DFT results

According to r²SCAN, LaCuO₂ [P6₃/mmc] has a 2p orbital population per O atom (occupied states) of 4.9 and a normalized first moment of the occupied O 2p projected density of states about the VBM of -3.07 eV.
According to r²SCAN, Sc₂MgHf [R3̄m] has a D(E_F) with spin-orbit interaction of 0.77 per eV per atom and a cohesive energy with SOC of 3.91 eV/atom.
According to r²SCAN, CoCrSe₃ [Cmc2₁] has an average QTAIM atomic volume of Co of 10.9 Å³, an average QTAIM atomic volume of Cr of 10.6 Å³ and an average QTAIM atomic volume of Se of 23.6 Å³.
At the PBEsol+DMFT level, Zr₂PdAuGa₂ [P3̄m1] (2/2 SL) shows a largest paramagnetic-state d-shell local moment at long times of 0.000 μ_B, a largest instantaneous d-shell moment m_inst of 0.824 μ_B and a ratio of the quasiparticle effective mass to the band mass of 1.004.
According to r²SCAN, Ti5In2C3 [R-3m] has a V_zz at the In nucleus of -23.3 ×10²¹ V/m², a quadrupole asymmetry parameter for indium of 0.00, an absolute value of the nuclear quadrupole coupling constant of indium of 435 MHz and a highest nuclear quadrupole resonance frequency of indium of 72.6 MHz.
According to HSE06, a (110)-oriented SnWO₄ surface [P2₁3] (SnO-terminated, with O beneath, from the bulk band edges) has an E_vac − E_CBM of 2.38 eV.
According to PBEsol, TaO2 [I41/a] (+3% shear strain between [110] and [001]) has an orientationally averaged effective hole mass (harmonic average) of 1.645 mₑ, an E_strain of 3.078 meV per atom and a shearing stress of 2.844 GPa.
At the r2SCAN+U level, Mn₃ReO₆ [P1] shows a density of states at the Fermi level of 0.055 per eV per atom.
According to HSE06+D3, C6H18N8O6S2 [P-1] has a V/N of 9.1 Å3/atom. In the lab, it shows a volume of 9.19 Å³/atom (100 K, diffraction).
According to r²SCAN, FeRuPtAl [F4̄3m] has a 3p orbital population per Al atom (occupied states) of 2.4 and a barycentre of the filled part of the Al 3p band referenced to the Fermi energy of -4.68 eV.
At the r2SCAN+rVV10 level, C12H10Li2O6 [C2/c] shows a formation energy relative to the convex hull of 117 meV per atom, a cohesion energy of 5.20 eV/atom and a density ρ of 1.52 g/cm³.
At the r²SCAN level, TaNb₄Zn [P4/mmm] shows an Im ε_inter at ħω = 0.5 eV of 86, an Im ε_inter at ħω = 0.75 eV of 69, an Im ε_inter at ħω = 1 eV of 50, an Im ε_inter at ħω = 1.25 eV of 38, an Im ε_inter at ħω = 1.5 eV of 36 and an Im ε_inter at ħω = 2 eV of 23.
At the r²SCAN level, Sc₂CS [R3̄m] shows a V/N of 15.3 Å3/atom.
According to B3LYP, Hg₃Zn₃Se₄Te₂ [P3m1] (under biaxial strain of +3% in the (0001) plane, other dimensions fixed) (remark: doubtful: the k-mesh, or the interpolation on it, may be too coarse) has a computed band gap of 0.39 eV.
According to r²SCAN, Fe₂Ga₃ [P3̄m1] has a K_0 of 108 GPa.
At the r²SCAN level, NiGa₇Al₂₄N₃₂ [Cm] shows a formation energy from the elements of -1.33 eV/atom.
At the r2SCAN+rVV10 level, melt-quenched amorphous silicon-carbon (53 at.% Si and 47 at.% C, density 2.259 g/cm³) (remark: a learned potential made the glass; this method failed its lab check; its conductivities tend to be low) shows an AF thermal conductivity at 600 K of 1.09 W/m-K.
At the PBEsol level, Ta4Ni [Fmmm] shows a V/N of 16.2 Å3/atom.
At the r²SCAN level, NaCuTiSe3 [P21/m] shows an electron density-of-states effective mass of 1.3 mₑ, a conduction-band effective DOS at 300 K of 3.8e+19 per cm³, an energy separation to the next conduction band of 0.09 eV, an effective mass of a hole (m*_h) of 0.82 mₑ, a m*_DOS,h of 1.9 mₑ and a N_v at 300 K of 6.4e+19 per cm³.
According to r²SCAN, MoCr2C [Cmcm] (+0.75% uniaxial strain along [100]) has a distance from molybdenum to the furthest atom in its first coordination sphere of 2.952 angstrom and an average transverse strain of -0.254 %.
At the r2SCAN+U level, Cs₃Mo₆O₂(PO₄)₂(P₂O₇)₄ [P1̄] shows a 2p orbital population per O atom (occupied states) of 5.0 and a barycentre of the filled part of the O 2p band referenced to the Fermi energy of -4.97 eV.
At the HSE06 level, F at the O position (F_O) in laurionite-type Pb(OH)I shows a transition level (+1/-1) above E_v of 2.42 eV and a transition level (+1/-1) below E_c of 1.27 eV.
At the r2SCAN+rVV10 level, BaSn₃Te₄ [Cmmm] shows a first-neighbor distance r(Sn–Te) of 3.15 angstrom and a first-neighbor distance r(Ba–Te) of 3.38 angstrom.
According to r2SCAN with HSE06 band edges, a Mg self-interstitial (Mgᵢ) in Mg₅CdS₆ [C2/m] (under the most favorable growth conditions for the defect) (remark: further charges may be stable) has a formation energy ΔE_f with the Fermi level at the center of the bandgap of 2.95 eV.
According to HSE06, NaSrIrH₆ [F4̄3m] has a computed band gap of 4.76 eV.
According to r2SCAN+rVV10, BaTe3S6 [Cmc21] has a V_zz at the Ba nucleus of 5.49 ×10²¹ V/m², a quadrupole asymmetry parameter for barium of 0.22, an absolute value of the nuclear quadrupole coupling constant of barium of 31.3 MHz and a highest nuclear quadrupole resonance frequency of barium of 15.8 MHz.
According to r²SCAN, Sr6YSc(BO3)6 [R-3] has an rms vibrational amplitude of boron in the c direction at 298 K of 0.076 angstrom, a B RMS displacement ⊥ c at 298 K of 0.079 angstrom, an rms vibrational amplitude of oxygen in the c direction at 298 K of 0.089 angstrom and an O RMS displacement ⊥ c at 298 K of 0.099 angstrom.
According to PBE0, Au₂CdSiTe₄ [I4̄2m] (at the lattice parameters of Au₂ZnSiTe₄) has a computed band gap of 1.12 eV.
According to r2SCAN+rVV10, LiPb(112̄0) deposited on NaCl(100), coincidence cell 2 has a minimum interfacial distance of 2.49 angstrom and an interfacial dipole energy of 1.13 eV.
According to r2SCAN + spin-orbit coupling, mobile electrons in Lu₂Si₂O₇ [C2/m] has a peak thermoelectric power factor per relaxation time at 300 K of 2.9 ×10¹⁰ W/(m K² s), a peak thermoelectric power factor per relaxation time at 600 K of 7.9 ×10¹⁰ W/(m K² s) and a peak thermoelectric power factor per relaxation time at 900 K of 14 ×10¹⁰ W/(m K² s).
At the r2SCAN+rVV10 level, KNa₂TlI₄ [P2/m] shows a computed minimum direct band gap of 3.72 eV and a computed SOC-corrected band gap of 3.14 eV.
According to r2SCAN+U, a (100)-oriented LiCrSi₂O₆ surface [P2₁/c] (terminated by half a plane of O, with LiCr, O, 2 O, Si, Si, 2 O, O, LiCr, 2 O and O beneath, from the bulk band edges) has an E_vac − E_CBM of 3.50 eV.